rock-salt BaTe (Fm-3m): theory against experiment

Bulk modulus
- expt.: 30.5 GPa (rock-salt)
- calculated, rev-vdW-DF2: 30.45 GPa
- calculated, PET-OMat-S+D3(BJ) (machine-learned potential): 30.7 GPa
- calculated, PBEsol: 32.14 GPa
- calculated, AFQMC on the volume (with the RPA's size correction and r²SCAN+rVV10's curve): 32 GPa
- calculated, r²SCAN: 30.75 GPa
- calculated, PET-OMAD-S (machine-learned potential): 30.05 GPa
- calculated, PET-MAD-S 1.6 (machine-learned potential): 29.88 GPa
- calculated, HSEsol+SOC: 32.77 GPa
- calculated, rSCAN: 30.12 GPa
- calculated, PET-OMat-S (machine-learned potential): 28.04 GPa
- calculated, LDA: 35.48 GPa
- calculated, r²SCAN+rVV10: 32 GPa
- calculated, PBE: 28.64 GPa
- calculated, HSE06: 30.23 GPa

Lattice constant a
- expt.: 7.005 Å (B1)
- expt.: 7 Å (cF8)
- expt.: 6.986 Å (NaCl type)
- expt.: 6.99 Å (rock-salt, 298 K)
- calculated, r²SCAN: 7.063 Å
- calculated, LDA: 6.874 Å
- calculated, SCAN: 7.057 Å
- calculated, PBEsol: 6.949 Å
- calculated, rev-vdW-DF2: 6.998 Å
- calculated, HSE06: 7.045 Å
- calculated, MS2: 7.034 Å
- calculated, revTPSS: 7.038 Å
- calculated, PBE0: 7.046 Å
- calculated, HSEsol: 6.966 Å
- calculated, r²SCAN+D4: 7.036 Å
- calculated, B3LYP: 7.158 Å
- calculated, PBE: 7.073 Å
- calculated, LAK: 7.154 Å

Melting point
- expt.: 1510 °C, or 1783 K
- expt.: 1527 °C, or 1800 K
- calculated, PBEsol: 1965 K
- calculated, r²SCAN: 2106 K

Cohesive energy
- expt.: 707 kJ/mol, or 3.66 eV per atom (heats of formation)
- calculated, r²SCAN+rVV10: 4.48 eV/atom
- calculated, AFQMC on cohesion (with the RPA's size correction): 4.232 eV/atom
- calculated, PBE: 3.97 eV/atom
- calculated, the RPA on formation and cohesion (on r²SCAN's orbitals): 4.1 eV/atom
- calculated, diffusion Monte Carlo on cohesion (with LDA's fixed nodes): 4.3 eV/atom
- calculated, r²SCAN: 4.27 eV/atom

Entropy at 300 K
- expt.: 99.6 J/(mol K) (standard entropy, 298 K)
- calculated, LDA: 98.26 J/(K mol BaTe)
- calculated, PET-OMAD-S (machine-learned potential): 101.9 J/(K mol BaTe)
- calculated, PBE: 102.7 J/(K mol BaTe)
- calculated, PBEsol: 100.1 J/(K mol BaTe)
- calculated, r²SCAN: 100.3 J/(K mol BaTe)

Volume
- expt.: 42.62 Å³/atom (diffraction)
- calculated, rSCAN: 44.29 Å³/atom
- calculated, r²SCAN: 44.05 Å³/atom
- calculated, PBEsol: 41.92 Å³/atom
- calculated, revPBE+D3: 42.13 Å³/atom
- calculated, LDA: 40.62 Å³/atom
- calculated, PBE: 44.15 Å³/atom
- calculated, BEEF-vdW: 45.08 Å³/atom
- calculated, HSE06: 43.71 Å³/atom
- calculated, rev-vdW-DF2: 42.83 Å³/atom
- calculated, HSEsol+SOC: 42.18 Å³/atom
- calculated, B3LYP: 45.84 Å³/atom
- calculated, r²SCAN0: 43.83 Å³/atom
- calculated, PBEsol0: 41.92 Å³/atom
- calculated, vdW-DF2: 46.88 Å³/atom